crystal; symmetry; system; functional; remark; result; experiment
MgSc2SnO6; R3; -; r²SCAN; signs depend on the cell's orientation; "d33 (SHG) -3.47 pm/V; d11 (SHG) 1.67 pm/V; d31 (SHG) 1.29 pm/V; d22 (SHG) 0.39 pm/V"; -
Pt2InSn; Pmmn; -; r²SCAN; -; "shear modulus of elasticity 40.5 GPa; Young's modulus 111 GPa; Poisson ratio 0.37; mass density 12.8 g/cm3; incompressibility K 136 GPa; universal anisotropy factor AU 3.0"; -
Tl2(SH)Cl; P21/m; -; r²SCAN+rVV10; -; conduction-band effective mass 0.34 m0; -
GdSc2ZnN; P4/mmm; -; mBEEF; -; "electronic density of states near the Fermi level (within about 0.2 eV) 0.661 states/eV per atom; degree of spin polarisation around EF -32.77 %; highest spin moment of any atom 6.980 μB"; -
Nb6GaAl; Pm-3; -; r²SCAN; -; "reflectance at 450 nm 54 %; reflectance at 550 nm 59 %; reflectance at 633 nm 60 %; reflectance at 650 nm 59 %"; -
Rb3AuSi4; Pmmn; -; r²SCAN; -; ΔHf -0.21 eV atom⁻¹; -
ThV2Si2C; P4/mmm; -; r²SCAN; -; "color coordinate L* 72; redness (a*) 1; CIELAB b* (+ yellow, − blue) -2; C* (CIELAB color) 2"; -
Ca2Pd3Bi; R-3m; neutral Pd antisite on the Bi site (PdBi), 24 atoms/cell; r²SCAN; -; electronic density of states near the Fermi level (within about 0.4 eV) 0.400 states/eV per atom; -
CsCo2PaO6; Cmcm; -; r²SCAN+U; -; "average volume of cesium atoms by Bader partitioning 38.7 Å^3; average volume of cobalt atoms by Bader partitioning 10.8 Å^3; average volume of protactinium atoms by Bader partitioning 16.0 Å^3; average volume of oxygen atoms by Bader partitioning 17.1 Å^3"; -
Ti2PtAuAl2; P-6m2; -; r²SCAN; -; "elastic stiffness constant C11 294 GPa; elastic stiffness constant C12 126 GPa; elastic stiffness constant C13 92.8 GPa; elastic stiffness constant C33 216 GPa; elastic stiffness constant C44 49.5 GPa"; -
amorphous La80Mg12Sr8 oxynitride with 6% N; -; -; r²SCAN+rVV10; a learned potential made the glass; "vibrational specific heat (harmonic, T = 100 K) 0.184 J/(g K); vibrational specific heat (harmonic, T = 150 K) 0.256 J/(g K); vibrational specific heat (harmonic, T = 200 K) 0.303 J/(g K); vibrational specific heat (harmonic, T = 250 K) 0.333 J/(g K); vibrational specific heat (harmonic, T = 300 K) 0.353 J/(g K); vibrational specific heat (harmonic, T = 400 K) 0.377 J/(g K)"; -
HfTiRuIr; F-43m; -; r²SCAN; -; "magnetic polarization J 0.092 T; spin polarization ratio at the Fermi level 51 %"; -
Gd2Cu2O2TeS; P4mm; -; r²SCAN; -; ΔHf -2.09 eV atom⁻¹; -
La3TiSb5; P63/mcm; -; r²SCAN+rVV10; -; "plasma frequency 3.10 eV; Fermi velocity vF (rms) 5.37 ×10⁵ m/s; product of resistivity and mean free path 33.2 ×10⁻¹⁶ Ω m²; min. plasma freq. 1.99 eV; Drude plasma energy (maximum over directions) 4.57 eV; ρ × λ (best axis) 18.4 ×10⁻¹⁶ Ω m²"; -
CsFeF6; R-3m; -; HSE; -; "hole effective mass (harmonic mean over directions) 5.237 m0; highest spin moment of any atom 2.753 μB"; -
TlVO2(TeO3); Pna21; -; r²SCAN; -; "Tl 6s electron count per atom (filled states) 1.9; occupied Tl 6s band center relative to the valence band maximum -2.35 eV; Tl 6p electron count per atom (filled states) 0.5; occupied Tl 6p band center relative to the valence band maximum -2.73 eV; V 3d electron count per atom (filled states) 2.9; occupied V 3d band center relative to the valence band maximum -3.41 eV"; -
Sr2Mg5Si3; P4mm; -; PET-MAD-S 1.6 (machine-learned potential); without LO-TO splitting; highest optical phonon frequency at Γ 371 cm⁻¹; -
ScTi2InN; P4/mmm; -; r²SCAN; -; ΔHf -1.06 eV atom⁻¹; -
MgP4; P21/c; -; r²SCAN; -; "electric field gradient Vzz at Mg 1.92 ×10²¹ V/m²; EFG asymmetry parameter η at the Mg site 0.26; unsigned quadrupole coupling constant (QCC) of Mg 9.26 MHz; highest Mg NQR frequency 2.74 MHz"; -
Cr2PtN; Pmmn; -; r²SCAN; -; "Fermi-level density of states g(EF) in the presence of SOC 0.38 per eV per atom; cohesive energy with SOC 4.72 eV atom⁻¹"; -
CO2; P42/mnm; -; HSE06+D3; -; "elastic constant C33 11.13 GPa; elastic constant C44 6.40 GPa; νH 0.310"; CO2 (Pa-3): Poisson's ratio 0.26 (80 K)
Ta2Ni4Al3Ge3; I4/mmm; -; GGA-PBEsol; -; average volume per atom 13.3 Å³ per atom; -
LuVO4; P21/c; ISPIN = 1; r²SCAN; -; ΔHf -3.15 eV atom⁻¹; -
Fe2Co2Al; R-3m; -; r²SCAN; -; "plasma frequency 6.37 eV; Fermi velocity vF (rms) 6.65 ×10⁵ m/s; product of resistivity and mean free path 9.63 ×10⁻¹⁶ Ω m²; min. plasma freq. 6.02 eV; Drude plasma energy (maximum over directions) 6.53 eV; ρ × λ (best axis) 8.91 ×10⁻¹⁶ Ω m²"; -
TbPt2Ge2; P4/nmm; -; r²SCAN; -; "plasma frequency 4.80 eV; Fermi velocity vF (rms) 5.60 ×10⁵ m/s; product of resistivity and mean free path 12.8 ×10⁻¹⁶ Ω m²; min. plasma freq. 3.22 eV; Drude plasma energy (maximum over directions) 5.41 eV; ρ × λ (best axis) 10.2 ×10⁻¹⁶ Ω m²"; -
Eu2Zn2P3; C2/m; -; r²SCAN; -; barycentre of the filled part of the P 3p band referenced to the Fermi energy -3.55 eV; -
Hf3Si2; P4/mbm; (201) surface, ending in Si over Hf; r²SCAN; -; E_vac − EF 4.21 eV; -
CuAlTeSe; I212121; -; r²SCAN + SOC; The undoped crystal's own electrons and holes change the coefficient by 10 μV/K or more up to 10¹⁸ per cm³ at 900 K, and the second set's often at heavier doping and lower temperature too. Those values hang on the gap, and on giving electrons and holes the same relaxation time. r2SCAN usually makes a gap too narrow. HSE06 gives these bands a gap of 1.70 eV; "relaxation-time-normalized electrical conductivity of the undoped crystal parallel to the a axis at 600 K 7.5e-05 ×10¹⁸ per Ω m s; relaxation-time-normalized electrical conductivity of the undoped crystal parallel to the a axis at 900 K 0.0058 ×10¹⁸ per Ω m s; intrinsic σ/τ along b at 600 K 7.8e-05 ×10¹⁸ per Ω m s; intrinsic σ/τ along b at 900 K 0.0060 ×10¹⁸ per Ω m s; intrinsic σ/τ along c at 600 K 8e-05 ×10¹⁸ per Ω m s; intrinsic σ/τ along c at 900 K 0.0059 ×10¹⁸ per Ω m s"; -
AgRhF6; Fm-3m; -; HSE; -; theoretical bandgap 0.77 eV; -
Mg3MnTe4; P-4m2; -; r²SCAN, with PBEsol+U's ε∞; -; top of the phonon spectrum at Γ with the LO–TO correction applied 288 cm⁻¹; -
InAs; Cmcm; -; r²SCAN; -; ΔHf -0.13 eV atom⁻¹; InAs (F-43m): formation enthalpy -58.6 kJ/mol (298 K)
Ba6SnNb4O18; R-3m; interstitial H; HSE; -; "ε(+/0) − Ev 4.05 eV; Ec − ε(+/0) 0.72 eV; ε(0/−) − Ev 4.58 eV; Ec − ε(0/−) 0.18 eV"; -